DFT results

Compound; Symmetry; System; Method; Remark; Result; measured
YMnNiP2; I-4m2; -; MACE-MPA-0 (machine-learned potential); -; "Hill-averaged shear modulus G_H 72.30 GPa; Hill Young's modulus E_H 179.8 GPa; elastic stiffness coefficient c11 237.3 GPa; elastic stiffness coefficient c12 76.12 GPa; elastic stiffness coefficient c13 72.12 GPa; elastic stiffness coefficient c33 156.5 GPa"; -
LiZnCl3; Cmc21; two-dimensional crystal, 3 layers thick; rVV10; -; cleavage energy E_cl 0.25 J/m²; -
ScFe4B2; Cmmm; -; r2SCAN; -; "modulus of rigidity (G) 87.5 GPa; Young modulus 223 GPa; Poisson's ratio 0.28; mass density 6.37 g/cm^3; bulk modulus under hydrostatic loading 163 GPa; universal anisotropy 3.9"; -
La4Bi2S9; Pnma; S vacancy, 4c site (0.5, 0.25, 0.61); r2SCAN+rVV10 with HSE06 band edges; further charges may be stable; "zero-phonon line for hole capture in charge state 0 1.00 eV; d_FC (hole capture, initial charge state 0) 0.49 eV; avg. phonon energy (h⁺ capture at q = 0) 20 meV; HR factor S, lower limit (h⁺ capture, charge state 0) 24.3; classical NMP hole-capture barrier (initial charge state 0) 0.13 eV; photoluminescence peak energy for radiative recombination of a valence-band hole with the defect in charge state 0 0.51 eV"; -
tetragonal FeF2(001) covered by chalcopyrite-type CuPN2(101); -; -; r2SCAN+rVV10; -; "interface separation energy 1.19 J/m²; minimum atom–atom distance between film and substrate 1.87 angstrom; interfacial dipole energy 1.37 eV"; -
KCaTbBr6; P-31c; -; r2SCAN+rVV10; -; electron effective mass m* 4.00 m₀; -
Cmcm ScSi(010) on Pnma Bi2S3(100); -; -; r2SCAN+rVV10; -; minimum atom–atom distance between film and substrate 2.47 angstrom; -
Ti5AgSb3; P63/mcm; -; r2SCAN; -; "μ_0M_s 0.039 T; degree of spin polarisation at the Fermi energy -6 %"; -
BaCo2(AsO4)2; R-3; -; r2SCAN; -; ΔH_f -1.74 eV atom⁻¹; -
cubic PbS(111) covered by rhombohedral Sb2Te3(0001); -; -; r2SCAN+rVV10; -; "interface separation energy 0.320 J/m²; minimum atom–atom distance between film and substrate 3.50 angstrom"; -
KNa2BiO4; P2/c; -; QSGW; -; minimum vertical gap E_g,dir in qsGW 4.57 eV; -
Li2O; Fm-3m; -; revPBE+D3; -; "aggregate shear modulus 83.3 GPa; polycrystalline Young's modulus E 192 GPa; isotropic transverse contraction ratio 0.154; elastic stiffness coefficient c11 223 GPa; elastic stiffness coefficient c12 27.6 GPa; elastic stiffness coefficient c13 27.6 GPa"; Young's modulus = 140 GPa (ceramic), C11 = 202 GPa (300 K, inelastic neutron scattering), C12 = 21.5 GPa (300 K, inelastic neutron scattering)
LiNd2HO3; Immm; -; r2SCAN; -; "nearest-neighbour Li–H distance 1.74 angstrom; nearest-neighbour Li–O distance 1.84 angstrom; nearest-neighbour Nd–O distance 2.38 angstrom"; -
NiZrF6; Fm-3m; -1.5% biaxial strain in the (001) plane; HSE06; without LO-TO splitting; highest phonon wavenumber at q = 0 (without LO–TO splitting) 698 cm⁻¹; -
PaNCl; Pmmn; -; r2SCAN+rVV10; -; μ_0M_s 0.17 T; -
CuNiFeS4; Imma; -; r2SCAN+rVV10; -; "mass density 4.78 g/cm^3; cohesive energy 4.22 eV atom⁻¹; total DOS at the Fermi energy 0.326 per eV per atom"; -
Ni9Ge2S2; I-4m2; -; r2SCAN; -; "real part of the dielectric function at 633 nm -13; imaginary part of the dielectric function at 633 nm 23"; -
PdPtF6; P21/c; -; r2SCAN; -; "modulus of rigidity (G) 18.7 GPa; Young modulus 48.5 GPa; Poisson's ratio 0.30; mass density 6.37 g/cm^3; bulk modulus under hydrostatic loading 38.9 GPa; universal anisotropy 8.0"; -
hexagonal WSe2(0001) deposited on monoclinic Y2SiO5(20-1); -; -; r2SCAN+rVV10 with HSE06 band edges; -; "band offset VBM(WSe2) − VBM(Y2SiO5) 2.01 eV; band offset CBM(WSe2) − CBM(Y2SiO5) -3.14 eV"; -
BaAgAu3; Cmcm; -; r2SCAN; -; Fermi-level density of states 0.16 per eV per atom; -
Pd; Fm-3m; -1.5% biaxial strain in the (111) plane; PBEsol; -; mean atomic volume 14.3 Å3/atom; unstrained Pd (Fm-3m): volume = 14.71 Å³/atom (diffraction)
Ba2InO3F; P4/nmm; -; PBEsol; -; wavenumber of the lowest-lying optical phonon at the Brillouin zone centre (negative if imaginary) 40.30 cm⁻¹; -
Ta2CrCo3; R-3m; -; r2SCAN + SOC; -; "magnetic anisotropy constant K -4.04 MJ/m³; MCA energy -0.50 meV per magnetic atom; spin magnetization 0.80 T"; -
Ta6PtSb; Pm-3; -; r2SCAN; -; "local magnetic moment on Ta 0.09 μB; local magnetic moment on Pt 0.12 μB"; -